Formula; Symmetry; Case; Functional; Remark; Result; lab value
AlInP2; P-4m2; hydrogen interstitial (H_i); HSE; -; "(−1/+1) charge transition level above the VBM 1.31 eV; (−1/+1) charge transition level below the CBM 0.96 eV"; -
Fe4Ir3Rh2; C2/m; -; r²SCAN; -; "Fermi-level DOS projected onto Fe 3d orbitals (per eV per Fe atom) 0.43; Fermi-level DOS projected onto Rh 4d orbitals (per eV per Rh atom) 0.61; Fermi-level DOS projected onto Ir 5d orbitals (per eV per Ir atom) 0.64"; -
AgPtSe4; Imma; -; r²SCAN+rVV10; -; "CIE L* 73; color coordinate a* -3; CIE 1976 b* coordinate 4; C* 5"; -
SSc2Si; R-3m; -; r²SCAN; -; "vibrational Helmholtz free energy at 50 K 43 meV/atom; vibrational Helmholtz free energy at 100 K 42 meV/atom; vibrational Helmholtz free energy at 200 K 30 meV/atom; vibrational Helmholtz free energy at 298 K 9 meV/atom; vibrational Helmholtz free energy at 600 K -98 meV/atom; vibrational Helmholtz free energy at 1000 K -297 meV/atom"; -
PS4SnTl; Pna2_1; (100) surface plane, 2 S termination above P, from the bulk band edges; HSE; -; surface electron affinity 3.62 eV; -
PrFe(CN)6·4H2O; Cmcm; -; r²SCAN+rVV10; -; "avg. Bader vol. (Pr) 17.0 Å^3; avg. Bader vol. (Fe) 7.7 Å^3; avg. Bader vol. (C) 10.9 Å^3; avg. Bader vol. (O) 19.7 Å^3; avg. Bader vol. (N) 20.9 Å^3; avg. Bader vol. (H) 2.2 Å^3"; -
BaIn3Li; I-4m2; -; r²SCAN; -; bulk modulus 35 GPa; -
Al20CeCr2; Fd-3m; -; r²SCAN+SOC; -; "orbital contribution to the Ce magnetic moment with spins oriented along the a axis -0.125 μ_B; orbital contribution to the Cr magnetic moment with spins oriented along the a axis -0.006 μ_B"; -
Cr2Hf3N5; I4/mmm; (001) surface plane, 10.9 Å thin film; r²SCAN; -; "average nearest-neighbor distance ⟨dNN⟩ 2.116 Å; vertical distance between the film's topmost and bottommost nuclei 8.721 Å; shortest interatomic contact 2.025 Å"; -
Ba2ZnTe2F2; P-4m2; -; r²SCAN+rVV10 and r²SCAN; signs depend on the cell's orientation; "d15 coefficient 1.3 pC/N; d31 coefficient -1.0 pC/N"; -
amorphous titanium-zirconium-silicon-boron (37 at.% Ti, 27 at.% Zr, 16 at.% Si and 20 at.% B); -; -; r²SCAN; "a learned potential made the glass; this method failed its lab check"; thermal conductivity κ at 600 K 7.59 W/mK; -
SrRu2Ga5; Immm; -; HSE; -; "average DOS within approximately ±0.2 eV of the Fermi level 0.410 states/eV per atom; modulus of rigidity (Hill average) 34.08 GPa; VRH-averaged elastic modulus E 88.85 GPa; ν_VRH 0.304; vL (polycrystal) 4.125 km s⁻¹; polycrystalline transverse sound velocity 2.190 km s⁻¹"; -
ruthenium dioxide (110)/monolayer tin selenide junction; -; -; r²SCAN+rVV10; the sheet didn't stay whole; "unrelaxed work of separation W_sep 1.49 J/m²; interlayer distance 1.77 Å; WF of the contact 5.45 eV; shift of the vacuum level caused by the 2D overlayer -0.850 eV"; -
AlCo3Sc2; R-3m; -; SevenNet-l3i5 (machine-learned potential); -; heat of formation -0.46 eV/atom; -
BaGa2Pd2Sc; P-3m1; (10-11) surface plane, Pd termination above BaGa2; r²SCAN; -; work function Φ 3.27 eV; -
O3PbRb2; Cmc2_1; -; r²SCAN; -; "electron effective mass along c 0.38 mₑ; electron effective mass along a 0.59 mₑ; effective mass of electrons along the crystallographic b axis 0.63 mₑ"; -
Ag2La8Sn; C2/m; -; r²SCAN; -; "G 14.9 GPa; elastic modulus 39.5 GPa; Poisson's ratio ν 0.33; ρ_calc 6.79 g/cm3; bulk modulus 37.0 GPa; universal anisotropy index (5G_V/GR + KV/KR − 6) 0.48"; -
CoSb2F8; C2/m; -; r²SCAN+U+rVV10; -; mean combined spin moment of each Co atom and the polarization it induces 3 μ_B; -
ScZr3; P4/mmm; -; GGA-PBEsol; doubtful; "phonon-induced electrical resistivity parallel to the basal plane at 300 K 81.93 micro-ohm cm; phonon-limited electrical resistivity ρc at 300 K 96.88 micro-ohm cm; electron-phonon interaction constant lambda 1.528; electronic MFP λe (T = 300 K) 1.318 nm"; -
BiGa3In; C2/m; -; r²SCAN; -; "elastic stiffness constant C11 40.6 GPa; elastic stiffness constant C12 40.0 GPa; elastic stiffness constant C13 22.9 GPa; elastic stiffness constant C22 51.3 GPa; elastic stiffness constant C23 32.7 GPa; elastic stiffness constant C33 60.7 GPa"; -
BrCa2N; R-3m; -; r²SCAN; -; "slope of Eg versus pressure -27.7 meV/GPa; theoretical volumetric deformation potential of the energy gap 1.68 eV; theoretical V(∂Eg^dir/∂V) 1.68 eV; bulk modulus 60.8 GPa"; -
Al2SbBi; I-42d; (110) surface, 17.7 Å film; SevenNet-l3i5 (machine-learned potential); -; γ_surf 0.38 J/m²; -
beta-Lu2O7Si2; -; silicon-site rhodium (Rh_Si), x_Rh = 16.7%; vdW-DF2; -; theoretical energy gap between occupied and unoccupied states 0.709 eV; -
CdMgSSe; Pca2_1; -; HSE; -; heat of formation -1.14 eV/atom; -
PbSe; I4_1/amd; -; r²SCAN+rVV10; -; atomic volume 28.9 Å³/atom; PbSe (Fm-3m): volume 28.67 Å³/atom (298 K, diffraction)
C12H17NO5S; P-1; -; HSE; -; theoretical bandgap energy 5.00 eV; -
Cs2ThI6; P-3m1; -; r²SCAN; -; heat of formation -1.82 eV/atom; -
amorphous tungsten-zirconium-aluminum-copper (53 at.% W, 28 at.% Zr, 14 at.% Al and 5 at.% Cu); -; -; r²SCAN; a learned potential made the glass; "volumetric mass density 12.044 g/cm3; mean coordination number 12.407; mean bond length ⟨d⟩ 2.945 Å; ΔEf 0.164 eV/atom"; -
tin selenide (010) [Cmcm]/tetragonal PZT 50/50 (110) [perovskite (100)] junction; -; -; r²SCAN+rVV10; -; "separation work 0.92 J/m²; shortest film–substrate distance 2.85 Å; interface dipole potential step ΔV 0.34 eV"; -
Ca2IrN2Ni; Pmmm; -; r²SCAN; -; heat of formation -0.75 eV/atom; -
BrF2I3Rb2; Amm2; Amm2 chemical order, 0% hetero-pairs; GGA-PBEsol; -; atomic volume 33.4 Å³/atom; -
BaF6Ti; R-3m; vacant fluorine site (Va_F); r²SCAN with HSE06 band edges; -; "unpaired-spin count for q = +1 0.00; unpaired-spin count for q = 0 1"; -